1L TiS₃ supported on RuAl(110); r2SCAN+rVV10 (remark: the sheet didn't stay whole); unrelaxed work of adhesion: 3.04 J m⁻²; interfacial spacing: 2.06 Å; contact work function: 4.84 eV; vacuum level change (sheet-covered minus bare surface): 0.0505 eV
Na₃AgPu₂Se₆ (C2/m); r2SCAN+rVV10; electron effective mass along a: 5.8 m_e; effective electron mass in the b direction: 16 m_e
β-AgVO₃ (Cm), missing Ag atom (Va_Ag), site 2a at 0.3 0 0.91; r2SCAN with HSE06 band edges (remark: further charges may be stable); no. of unpaired e⁻ (charge 0): 1; no. of unpaired e⁻ (charge -1): 0.00
Ba2MgP2 (Cmc21); r2SCAN and r2SCAN+rVV10; ε(0): 15.6
NiSn (P6₃/mmc), +1.5% uniaxial strain along [0001]; DFT-HSE06; lowest ω_opt(Γ) (< 0 if imaginary): 134.3 cm⁻¹
Mg₆NiFeO₈ (Pmmm); r2SCAN+U; ⟨q_Bader⟩(Mg): 1.75 e; ⟨q_Bader⟩(Ni): 1.24 e; ⟨q_Bader⟩(Fe): 1.39 e; ⟨q_Bader⟩(O): -1.64 e
(11-26) Na₅Ag₂Tl₅ surface (R-3m); DFT-r2SCAN; WF: 3.03 eV
Ba₆SbAs₂I₃ (C2/m); r2SCAN+rVV10; Ba–As nearest-neighbor distance: 3.26 Å; Ba–Sb nearest-neighbor distance: 3.39 Å; Ba–I nearest-neighbor distance: 3.62 Å
Sr3Ga11 (Immm); DFT-r2SCAN; ⟨q_Bader⟩(Sr): 1.32 e; ⟨q_Bader⟩(Ga): -0.36 e
Co4N (Pm-3m); DFT-r2SCAN; real permittivity ε′ at 633 nm: -3.4; dielectric loss factor ε″ at 633 nm wavelength: 20
SrNi5 (Cmcm); DFT-r2SCAN; compression modulus: 104 GPa
AuCu3-type YTl₃ (Pm-3m); r2SCAN-L; density of states N(E) averaged over approximately EF ± 0.4 eV: 0.514 states/eV per atom
ZnGeO₃ (R32), on the lattice of NiGeO3; DFT-HSE06; theoretical Eg (direct): 4.100 eV
Ni₄CBi₂ (I4/mmm); DFT-r2SCAN; ρλ figure of merit along the worst transport axis: 14.1 ×10⁻¹⁶ Ω m²
Ag₂FeO₄ (Fddd); r2SCAN+U; principal component of the electric field gradient at the silver site: 7.41 ×10²¹ V/m²; η of the EFG at Ag: 0.17; principal component of the electric field gradient at the iron site: 7.62 ×10²¹ V/m²; η of the EFG at Fe: 0.61; principal component of the electric field gradient at the oxygen site: -9.95 ×10²¹ V/m²; η of the EFG at O: 0.55
C₁₄H₄O₆ (P2₁/c); r2SCAN+rVV10; electron effective mass m*: 1.50 m_e
Mg2CdTeSe2 (Cmc21), (110) surface, ending in MgSe over CdTe; r2SCAN+rVV10; theoretical Eg,surf: 2.45 eV
non-crystalline zirconium hafnium oxynitride (Zr₀.₇₇Hf₀.₂₃O₁.₃₅₇N₀.₄₂₉); r2SCAN with HSE06's shift (remark: a learned potential made the glass); theoretical Tauc gap: 3.642 eV; n at 633 nm: 2.385
zinc-blende ZnTe(110) on chalcopyrite CuInTe₂(110); r2SCAN+rVV10; ideal work of separation: 0.88 J m⁻²; closest approach of atoms across the junction: 2.56 Å; interface dipole: 0.00 eV
BiPS₄ (Ibca); r2SCANh; theoretical smallest direct gap: 2.46 eV
SrFeSb2O6 (R3); MACE-MPA-0 (machine-learned potential); elastic stiffness coefficient c44: 23.65 GPa; νH: 0.329; longitudinal acoustic velocity (polycrystalline average): 3.370 km/s; polycrystalline shear wave velocity: 1.701 km/s; elastic Debye temperature θD: 225.5 K
α-ZnP₂; DFT-r2SCAN (remark: signs depend on the cell's orientation); ionic Pockels coefficient r41: 0.02 pm/V
Co3CuAl4 (P4/mmm), (110) surface, 10.0 Å film; r2SCAN+rVV10; WF: 4.95 eV
Y₅Mg₂Ni₂ (Cmce); DFT-r2SCAN; magnitude of CQ(Ni): 8.86 MHz; highest Ni NQR frequency: 4.53 MHz
Pd₅AgGa₃ (P6₃/mcm); DFT-r2SCAN; principal component of the electric field gradient at the silver site: -3.91 ×10²¹ V/m²; η of the EFG at Ag: 0.00; principal component of the electric field gradient at the gallium site: 7.13 ×10²¹ V/m²; η of the EFG at Ga: 0.22; magnitude of CQ(Ga): 29.5 MHz; highest Ga NQR frequency: 14.9 MHz
Rb3Bi5Cu2S10 (Pnnm); r2SCAN+rVV10; average volume per atom: 26.1 Å^3/atom; vs experimental value: volume 26.41 Å³/atom (diffraction)
Sr₂MgIn₃Sn₄ (P-4m2); DFT-r2SCAN; average volume per atom: 30.3 Å^3/atom
PtNi₇ (Fm-3m); DFT-HSE06 (remark: doubtful); lowest ω_opt(Γ) (< 0 if imaginary): 117.9 cm⁻¹
V2Rh3Pt3 (Pmmm); DFT-r2SCAN; ρλ figure of merit along the worst transport axis: 8.69 ×10⁻¹⁶ Ω m²; transport spin polarisation: 12 %
ZrNiAl-type LaPtSn; DFT-r2SCAN; principal component of the electric field gradient at the lanthanum site: -4.51 ×10²¹ V/m²; η of the EFG at La: 0.41; magnitude of CQ(La): 22.5 MHz; highest La NQR frequency: 4.74 MHz; principal component of the electric field gradient at the tin site: 7.91 ×10²¹ V/m²; η of the EFG at Sn: 0.00
Sr₂CaBi₂Cu₂O₈ (I4/mmm); r2SCAN+rVV10; average volume per atom: 14.2 Å^3/atom
orthorhombic CaMnO₃(010) on cubic C(100); r2SCAN+rVV10; work of separation W_sep: 2.78 J m⁻²; d_min (film–substrate): 1.43 Å; interface dipole: 1.75 eV